Calculated properties

When Xe (Fm-3m) is measured, the band gap is 9.33 eV (limit of the j=3/2 exciton series). We ran LDA on Xe [Im-3m] and found that its theoretical E_gap is 5.8 eV.